First-principles data

GGA-PBEsol run on rutile-type SiO2, under 16 GPa (remark: without LO-TO splitting) finished: highest zone-center phonon = 990 cm-1 [experiment: SiO2 (P42/mnm) at ambient pressure: highest zone-centre phonon 966.2 cm⁻¹ (Raman)]
HSE06 run on Rb6HgTe4 (#186) finished: theoretical band gap = 1.9 eV